DFT results

| Formula | Symmetry | Case | Functional | Remark | Result | observed |
|---|---|---|---|---|---|---|
| GdBiO4 | P21/c | - | DFT (r2SCAN) | - | Curie Weiss temperature -4.6 K | - |
| calcium magnesium rhodium germanide (CaMgRh₂Ge₂) | P4mm, tetragonal | - | DFT (r2SCAN) | - | reflectance (450 nm) 45 %; reflectance (550 nm) 47 %; reflectance (633 nm) 48 %; reflectance (650 nm) 49 % | - |
| manganese tin telluride (Mn₄SnTe₈) | R3̄m, rhombohedral | - | r²SCAN+rVV10 | - | mean Bader charge (Mn) 0.91 e; mean Bader charge (Sn) 0.76 e; mean Bader charge (Te) -0.55 e | - |
| CaYPd2Ga2 | P-3m1 | - | DFT (r2SCAN) | - | unscreened plasma energy of free electrons 5.49 eV; least unscreened plasma energy over polarisations 4.15 eV; lowest plasmon 12.67 eV; plasmonic quality −ε1/ε2 at 633 nm 1.0; sunlight absorbed by an opaque piece 33 %; daylight through a 10 nm film 47 % | - |
| TiNi5Si | P4/mmm | - | DFT (r2SCAN) | - | shear modulus 88.0 GPa; Young's modulus 230 GPa; Poisson ratio 0.31; density 7.48 g/cm³; hydrostatic bulk modulus 201 GPa; universal anisotropy index 0.28 | - |
| CaAl₁₂Si₄O₂₇ | P3̄, trigonal | - | hybrid DFT (HSE06) | - | computed least direct gap 7.63 eV; computed band gap with spin-orbit coupling 7.51 eV | - |
| scandium chromium boride (ScCrB₄) | Pbam, orthorhombic | - | DFT (r2SCAN) | - | states at the Fermi level 0.042 per eV per atom | - |
| FeRh₄In₅ intermetallic | P4/mmm, tetragonal | - | DFT-PBEsol | doubtful | magnetic moment 0.21 μB/atom | - |
| BaLaCuS₂Se | Cmcm, orthorhombic | - | PET-MAD-S 1.6 (machine-learned potential) | - | lowest optical phonon at the zone centre (negative if imaginary) 44.96 cm⁻¹ | - |
| ScPSe₃S | P1̄, triclinic | F atom occupying a S lattice site (F(S)) | DD-RSH-CAM | - | transition level above valence band (+1/0) 0.91 eV; transition level below conduction band (+1/0) 1.43 eV; transition level above valence band (0/-1) 1.26 eV; transition level below conduction band (0/-1) 1.09 eV | - |
| CdIn₂Se₂Te₂ | C2, monoclinic | - | DFT-PBEsol | doubtful | mean electronic relative permittivity 9.461; long-wavelength refractive index (mean over directions) 3.076 | - |
| sodium manganese aluminum sulfide (Na₂MnAlS₄) | I4̄, tetragonal | - | DFT (r2SCAN) | - | quadrupole coupling size (Al) 3.95 MHz; highest NQR line (Al) 1.19 MHz; field gradient Vzz (S) 6.06 ×10²¹ V/m²; field gradient's asymmetry (S) 0.56; quadrupole coupling size (S) 10.2 MHz; highest NQR line (S) 5.35 MHz | - |
| Sr₂Zn₃InAl₄ intermetallic | P4̄m2, tetragonal | neutral missing Al atom (v(Al)) (site 2 of 3), vs. pure elements, 30 atoms/cell | WC | doubtful: it includes the strain energy of another functional's geometry | formation energy 1.75 eV | - |
| MnCu₅Sn₂ intermetallic | P4/mmm, tetragonal | - | DFT (r2SCAN) | - | mean Bader charge (Mn) 0.61 e; mean Bader charge (Cu) -0.14 e; mean Bader charge (Sn) 0.06 e | - |
| LiC₂O₂ | C2/m, monoclinic | missing C atom (v(C)), site multiplicity 4, Wyckoff letter i, coordinates 0.36, 0, 0.33 | r²SCAN with HSE06 band edges | further charges may be stable | zero phonon line (hole capture at charge -1) 2.84 eV; relaxation energy (hole capture at charge -1) 1.74 eV; mean phonon energy (hole capture at charge -1) 68 meV; lower bound on the Huang Rhys factor (hole capture at charge -1) 25.6; classical barrier to nonradiative capture (hole capture at charge -1) 0.18 eV; emission peak if radiative (hole capture at charge -1) 1.11 eV | - |
| Zr₃IrPt₂Al₃ intermetallic | P6̄2m, hexagonal | - | DFT (r2SCAN) | - | states at the Fermi level per eV per atom of its element (Zr 4d) 0.89; states at the Fermi level per eV per atom of its element (Ir 5d) 0.31; states at the Fermi level per eV per atom of its element (Pt 5d) 0.23; states at the Fermi level per eV per atom of its element (Al 3p) 0.41 | - |
| SrMnRhO6 | P312 | at 600 K | DFT (r2SCAN) | - | frequency below which heat is carried in 100 nm grains (50%) 82 cm-1; frequency below which heat is carried in 100 nm grains (90%) 301 cm-1 | - |
| amorphous As29Ga8Si5Se58 | - | - | r²SCAN+D3 | a learned potential made the glass | formation energy -0.188 eV/atom | - |
| ZnPtF6 | R-3 | at 300 K | DFT (r2SCAN) | - | frequency below which heat is carried (50%) 58 cm-1; frequency below which heat is carried (90%) 130 cm-1 | - |
| La3PdAu2 | Cmmm | - | DFT (r2SCAN) | - | wavelength (dip in reflectance) 720 nm; reflectance (dip in reflectance) 47 % | - |
| LaSeF (0001) on MoSe₂ (0001) | - | - | r²SCAN+rVV10 | - | work of separation 0.223 J/m²; shortest distance across 3.37 Å; interface dipole -0.0835 eV | - |
| Al(SO₄)F | C2/c, monoclinic | hole transport | HSE06 + spin-orbit coupling | - | highest power factor over relaxation time (300 K) 12 ×10¹⁰ W/(m K² s); highest power factor over relaxation time (600 K) 20 ×10¹⁰ W/(m K² s); highest power factor over relaxation time (900 K) 24 ×10¹⁰ W/(m K² s) | - |
| Ru2CuZn | P4mm | - | DFT (r2SCAN) | - | absorption of a small sphere in water (400 to 700 nm) 7.3 μm²/μm³; absorption of a small sphere in water (700 to 1350 nm) 2.6 μm²/μm³ | - |
| TiPt₂S₂Se₄ | P3̄m1, trigonal | -1% (0001) biaxial strain | r²SCAN+D3(BJ) | - | density of states within about 0.2 eV of the Fermi level 0.220 states/eV per atom; energy relative to the unstrained cell 2.067 meV/atom; mean in-plane stress, positive in tension -1.588 GPa | - |
| RbLiNpSe3 | P21/m | - | r²SCAN+rVV10 | - | energy above hull 28 meV/atom; cohesive energy 4.16 eV/atom; density 5.32 g/cm³; formation energy with spin-orbit coupling -1.572 eV/atom | - |
| ordered LiTa₀.₅Nb₀.₅O₃ | Amm2, orthorhombic | +1% (001) biaxial strain | DFT-PBEsol | - | lowest optical phonon at the zone centre (negative if imaginary) 71.61 cm⁻¹; mean lattice thermal conductivity at 300 K 4.449 W/(m K); mean lattice thermal conductivity at 300 K with a single isotope of each element 4.487 W/(m K) | - |
| barium mercury tin sulfide (BaHgSnS₄) | Pnn2, orthorhombic | - | r²SCAN+rVV10 | - | volume 27.8 Å³/atom | volume = 27.66 Å³/atom (diffraction) |
| AgIn₂AsTe₂ | I4̄m2, tetragonal | - | HSE06 + spin-orbit coupling | - | undoped Seebeck coefficient (a, 300 K) -413 μV/K; undoped Seebeck coefficient (a, 600 K) -229 μV/K; undoped Seebeck coefficient (a, 900 K) -151 μV/K; undoped Seebeck coefficient (c, 600 K) -257 μV/K; undoped Seebeck coefficient (c, 900 K) -186 μV/K | - |
| rubidium lithium cadmium selenide (RbLiCdSe₂) | I4̄m2, tetragonal | - | DFT (r2SCAN) | - | static dielectric constant 10.3 | - |
| Hf₃Pt₁₂In intermetallic | P4/mmm, tetragonal | - | DFT (r2SCAN) | - | colour CIELAB (L*) 81; colour CIELAB (a*) 5; colour CIELAB (b*) -1; colour CIELAB (C*) 5 | - |
| potassium zinc antimonide (K₄ZnSb₂) | R3̄m, rhombohedral | - | PET-OMAD-S (machine-learned potential) | - | formation energy -0.41 eV/atom | - |
| Sn2BiSb2 | R-3m | - | r²SCAN+rVV10 | - | elastic constant (C11) 90.5 GPa; elastic constant (C12) 32.6 GPa; elastic constant (C13) 45.8 GPa; elastic constant (C33) 76.3 GPa; elastic constant (C44) 43.2 GPa; elastic constant (C14) -22.6 GPa | - |